Simulation summary

formula & symmetry & case & experimental value & functional & remark & result \\
\hline
monoclinic Ho$_2$Al$_3$Si$_2$ & C2/m & - & - & r²SCAN & - & average net Bader charge per Ho atom 1.36 e; average net Bader charge per Al atom 0.32 e; average net Bader charge per Si atom -1.85 e \\
hexahydroborite (Ca[B(OH)$_4$]$_2$·2H$_2$O) & - & - & volume 8.27 Å³/atom (diffraction) & r2SCAN+rVV10 & - & V/N 8 Å³/atom \\
amorphous Zr$_{0.55}$Ta$_{0.31}$Nb$_{0.07}$Ti$_{0.07}$O$_{2.19}$ & - & - & - & r2SCAN+rVV10 & a learned potential made the glass & density ρ 6.166 g/cm^3; modulus of elasticity 110.697 GPa; mean cationic coordination number ⟨CN⟩ 6.238; mean bond distance 2.065 Å; formation energy -3.358 eV per atom \\
K4BiH & Cmcm & - & - & r2SCAN+rVV10 & - & electron band mass 0.46 m0 \\
triclinic InAsSe & P$\bar{1}$ & - & - & r2SCAN+rVV10 & - & V/N 27 Å³/atom \\
monoclinic Ta$_3$W$_3$B$_4$ & Cm & $\mathrm{Cl_{B}}$ defect (site 1 of 3), 1 of 12 replaced & - & r2SCAN+rVV10 & - & density of states within about 0.4 eV of the Fermi energy 0.362 states/eV per atom \\
orthorhombic Sc$_2$TeS$_2$ & Immm & $\mathrm{Li_{i}}$ defect & - & a hydrogen-like model (on r2SCAN+rVV10's band mass) & a hydrogen-like estimate & donor level below the CBM 0.03 eV; deepest defect energy level (above the VBM or below the CBM, whichever is closer) 0.03 eV \\
tetragonal La$_2$AgSb$_4$ & P$\bar{4}$m2 & - & - & r2SCAN+rVV10 & - & unscreened plasma frequency 4.63 eV; rms Fermi velocity ⟨v_F²⟩^(1/2) 7.59 ×10⁵ m/s; ρ$_{0λ}$ product 19.4 ×10⁻¹⁶ Ω m²; smallest principal plasma frequency 1.80 eV; maximum plasma frequency 5.52 eV; resistivity scaling figure of merit ρλ for the best axis 13.9 ×10⁻¹⁶ Ω m² \\
Rb2(N3)I & P4/mbm & - & - & r2SCAN+rVV10 & - & pressure coefficient of the band gap dE_g/dP 140 meV/GPa; calculated band gap volume deformation potential -2.74 eV; calculated derivative of the smallest direct gap with respect to ln V -2.74 eV; inverse volume compressibility 19.5 GPa \\
VW8Mo4 & R-3m & - & - & r²SCAN & - & V 3d partial density of states at the Fermi level per eV per V atom 0.54; W 5d partial density of states at the Fermi level per eV per W atom 0.29; Mo 4d partial density of states at the Fermi level per eV per Mo atom 0.33 \\
2H-molybdenum ditelluride & P6$_3$/mmc & - & electronic permittivity 8.4 (2H, along c, 77 K, derived from reflectance at 1.6 um, liquid-nitrogen temperature), refractive index 3.3 (2H, at 1550 nm, along c, spectroscopic ellipsometry), size of the birefringence 1.54 (roughly, negative, for light of 1,550 nm, by spectroscopic ellipsometry, on exfoliated multilayer flakes) & HSE & - & electronic contribution to the dielectric constant 14.9; refractive index (RI) 3.86; birefringence δ 1.382; sub-bandgap reflectance 0.346; electronic part of the polarisability (α$_{el}$) 15.1 Å³ per formula unit \\
AgFeBr4 & P-42c & - & - & r2SCAN+U+rVV10 & - & maximum altermagnetic spin splitting 0.38 eV; mean altermagnetic band splitting 0.052 eV; energy of the lowest non-altermagnetic order relative to the lowest altermagnetic order 0.4 meV per magnetic atom \\
tetragonal LaMg$_8$Ir$_4$ & I4/mmm & - & - & r²SCAN & - & interband ε$_2$ at 3 eV 11; interband ε$_2$ at 5 eV 5.6 \\
rhombohedral Ni$_3$S$_2$(10$\bar{1}$1) deposited on cubic InP(110) & - & - & - & r2SCAN+rVV10 & this method failed a lab check: work of separation & W$_{sep}$ 0.990 J m⁻² \\
triclinic Ba$_3$Al$_4$O$_9$ & P$\bar{1}$ & $\mathrm{H_{i}}$ defect, at the chemical potential limit most favorable to the defect & - & r2SCAN with HSE06 band edges & - & formation energy ΔE$_f$ with the Fermi level at the center of the bandgap 0.75 eV \\
Zn(0001)/ZnO(10$\bar{1}$0) interface & - & - & - & r2SCAN+rVV10 & this method failed a lab check: a work of adhesion's change between two substrates & W$_{sep}$ 1.13 J m⁻²; adhesion energy W$_{ad}$ (capped at twice the metal's surface energy) 1.13 J m⁻²; contact angle 15 degrees \\
monoclinic Ag$_2$HgGeS$_4$ & Pc & - & - & r²SCAN & signs depend on the cell's orientation & electro-optic tensor element r$_{53}$ -3.38 pm/V; electro-optic tensor element r$_{31}$ -3.16 pm/V; electro-optic tensor element r$_{51}$ -2.98 pm/V; electro-optic tensor element r$_{33}$ -0.33 pm/V \\
cubic ZnS(110) deposited on orthorhombic Sb$_2$S$_3$(100) & - & - & - & r2SCAN+rVV10 with HSE06 band edges & - & valence band discontinuity ΔE$_v$ (positive if higher in ZnS) -0.294 eV; conduction band discontinuity ΔE$_c$ (positive if higher in ZnS) 1.33 eV \\
tetragonal BaMnGe & P4/nmm & (100)-plane biaxial strain: -3% & - & GGA-PBEsol & doubtful: this method may have relaxed the cell to another structure than the given one & lowest optical phonon frequency at Γ (imaginary shown as negative) 61.84 1/cm \\
tetragonal RhPt$_{12}$Sn$_3$ & P4/mmm & - & - & r²SCAN & - & magnetic moment at the Rh site 1.35 μ_B \\
orthorhombic FeNi$_4$Pt & Cmmm & - & - & r²SCAN & - & net magnetization 1.1 μB/atom \\
tetragonal Sr$_2$TeF$_2$ & I4/mmm & 600 K & - & r²SCAN & - & phononic part of the thermal conductivity 1.9 W m⁻¹ K⁻¹; k$_L$ (no isotope scattering) 1.9 W m⁻¹ K⁻¹; phonon thermal conductivity κ$_{ph}$ in grains of size 100 nm 1.6 W m⁻¹ K⁻¹; lattice component of thermal diffusivity 1.1 mm²/s; C$_V$ 1.79 MJ/(m³ K); anharmonic phonon linewidth as a percentage of phonon frequency (weighted by heat capacity) 4.8 \\
rock salt yttrium arsenide & Fm$\bar{3}$m & - & - & r²SCAN & - & r2SCAN electron-phonon resistivity at room temperature in the lowest-resistivity direction, including any SOC correction 35.57 μΩ·cm \\
RbKCdPb & Ama2 & - & - & r2SCAN shifted to the HSE06 gap + SOC & - & refractive index extrapolated to infinite wavelength 3.65; electronic contribution to the dielectric constant 13.3; optical constant n at 589 nm 3.12; birefringence Δn at long wavelengths 0.845; Δn(589 nm) 1.389; photon energy at which the direct absorption coefficient reaches 1 μm⁻¹ 0.66 eV \\